compound, space group, case, method, remark, cell volume per atom [A^3/atom], lab value
orthorhombic Al3Cu4, Immm, -, DFT-HSE06, doubtful: it relaxed to a cell whose proportions differ from the given one's by over 8%, 13.1, -
tetragonal WTiK2N4, I-4, -, MS-PBEl, -, 18.1, -
monoclinic WZnO4, -, uniaxially strained by +2% along [010], DFT-HSE06, -, 11.2, unstrained WZnO4 (P2/c): volume 11.03 Å³/atom (diffraction)
tetragonal Ga2AgPSe2, I-4m2, -, PET-OMAD-S (machine-learned potential), -, 22.8, -